Computed values

| Crystal | Symmetry | System | Theory | Remark | Result | experimental value |
|---|---|---|---|---|---|---|
| SrPbLuTaO6 | P21 | - | r²SCAN | - | density 8.83 g/cm³; energy above competing phases 6 meV/atom; cohesive energy 6.44 eV/atom | - |
| Sc2Te | P63/mmc | - | PET-MAD-S 1.6 (machine-learned potential) | - | elastic constant C44 38.15 GPa; Poisson's ratio (Hill average) 0.266; longitudinal speed of sound in a polycrystal 4.664 km/s; transverse speed of sound in a polycrystal 2.633 km/s; elastic Debye temperature 292.9 K | - |
| Li2CuNbS4 | I-4 | - | HSE06 | - | computed band gap 2.1 eV | - |
| brownmillerite Sr2Fe2O5 | Ima2 | - | r²SCAN+U | - | net magnetic moment 0.0 μB per atom | - |
| CoNi5Ir6 | Immm | - | r²SCAN | - | net magnetic moment 0.2 μB per atom | - |
| FeCoIr2 | I-4m2 | - | r²SCAN | - | states at Fermi level with spin-orbit coupling 0.89 per eV per atom; cohesive energy with spin-orbit coupling 5.53 eV/atom | - |
| TlPa2Cl8 | P-1 | - | r²SCAN+rVV10 | - | electrons per atom (filled shells, Tl 6s) 2.0; band centre from the Fermi level (filled shells, Tl 6s) -5.84 eV; electrons per atom (filled shells, Tl 6p) 0.6; electrons per atom (filled shells, Pa 6d) 1.6; electrons per atom (filled shells, Pa 5f) 1.9; band centre from the Fermi level (filled shells, Pa 5f) -1.21 eV | - |
| ordered In0.125Ga0.125Al0.75P | Cm | - | HSE06 | - | density 2.930 g/cm³; mean distance to the nearest neighbour 2.375 Å; lattice constant a 26.48 Å; lattice constant b 3.895 Å; lattice constant c 6.755 Å; β of the conventional cell 104.8 ° | - |
| rock-salt ScAs | Fm-3m | electrons | HSE06+SOC | - | Seebeck coefficient at 300 K (doping 1e+18 per cm³) -5 μV/K; Seebeck coefficient at 300 K (doping 1e+19 per cm³) -5 μV/K; Seebeck coefficient at 300 K (doping 1e+20 per cm³) -6 μV/K; Seebeck coefficient at 300 K (doping 1e+21 per cm³) -8 μV/K | - |
| Sr2RhIrGe2 | Ibam | - | r²SCAN+rVV10 | - | layer thickness between outermost nuclei 5.12 Å; layer strain when freed 0.0 %; layer spacing in the crystal 8.49 Å; shortest contact between layers 4.39 Å | - |
| C24H24I2S2Si2 | P-1 | - | r²SCAN+rVV10 | - | volume 11 Å³ per atom | volume 12.04 Å³/atom (293 K, diffraction) |
| Ti3IrN | Cmcm | - | r²SCAN | - | states at the Fermi level per eV per atom of its element (Ti 3d) 0.46; states at the Fermi level per eV per atom of its element (Ir 5d) 0.17; states at the Fermi level per eV per atom of its element (N 2p) 0.026 | - |
| CaPdF4 | I4/mcm | holes | r²SCAN+SOC | The undoped crystal's own electrons and holes change the coefficient by 10 μV/K or more up to 10¹⁹ per cm³ at 900 K, and the second set's often at heavier doping and lower temperature too. Those values, of which some even have their sign reversed, hang on the gap, and on giving electrons and holes the same relaxation time. r2SCAN usually makes a gap too narrow. HSE06 gives these bands a gap of 3.42 eV; The holes are so heavy that they may hop rather than move in bands, which the calculation assumes | Seebeck coefficient at 600 K (doping 1e+18 per cm³) 851 μV/K; Seebeck coefficient at 600 K (doping 1e+19 per cm³) 653 μV/K; Seebeck coefficient at 600 K (doping 1e+20 per cm³) 454 μV/K; Seebeck coefficient at 600 K (doping 1e+21 per cm³) 254 μV/K | - |
| RuZn3/Ge(100) contact | - | - | r²SCAN with HSE06 band edges | this method failed its lab check | electron barrier 0.63 eV; hole barrier 0.02 eV | - |
| ThFe4P2 | Pnnm | - | r²SCAN | - | states at the Fermi level 0.48 per eV per atom | - |
| TaCrC | P3m1 | +1.5% equibiaxial strain in (11-20) | HSE06 | - | lowest optical phonon at the zone centre (negative if imaginary) 177.9 cm⁻¹ | - |
| CuSO3 | C2/m | - | r²SCAN+rVV10 | - | field gradient Vzz (Cu) -5.11 ×10²¹ V/m²; field gradient's asymmetry (Cu) 0.24; quadrupole coupling size (Cu) 27.2 MHz; highest NQR line (Cu) 13.7 MHz; field gradient Vzz (S) -21.3 ×10²¹ V/m²; field gradient's asymmetry (S) 0.15 | - |
| MgCr2O4 | Cmcm | - | HSE06+D3 | - | volume 9 Å³ per atom | MgCr2O4 (Fd-3m): volume 10.33 Å³/atom (diffraction) |
| non-crystalline Ge28Se62S10 | - | - | r²SCAN+rVV10 | a learned potential made the glass | harmonic heat capacity (100 K) 0.221 J/(g K); harmonic heat capacity (150 K) 0.270 J/(g K); harmonic heat capacity (200 K) 0.297 J/(g K); harmonic heat capacity (250 K) 0.312 J/(g K); harmonic heat capacity (300 K) 0.321 J/(g K); harmonic heat capacity (400 K) 0.330 J/(g K) | - |
| B2 RuAl | Pm-3m | -0.5% biaxial strain in the (110) plane | PET-MAD-S 1.6 (machine-learned potential) | - | volume 13 Å³ per atom | unstrained RuAl (Pm-3m): volume 13.39 Å³/atom (diffraction) |
| MoIBr3 | C2/m | - | r²SCAN+U+rVV10 | - | formation energy -0.5 eV per atom | - |
| AuAl | P63/mcm | (0001) slab, 7.1 Å thick film | optB88-vdW | doubtful | density of states within about 0.2 eV of the Fermi level 0.366 states/eV per atom | - |
| VS2 | Fmm2 | - | r²SCAN+rVV10 | - | density 3.56 g/cm³ | - |
| HoCoGe | Pnma | - | r²SCAN | - | states at the Fermi level per eV per atom of its element (Ho 5d) 0.70; states at the Fermi level per eV per atom of its element (Co 3d) 1.19; states at the Fermi level per eV per atom of its element (Ge 4s) 0.027; states at the Fermi level per eV per atom of its element (Ge 4p) 0.43 | - |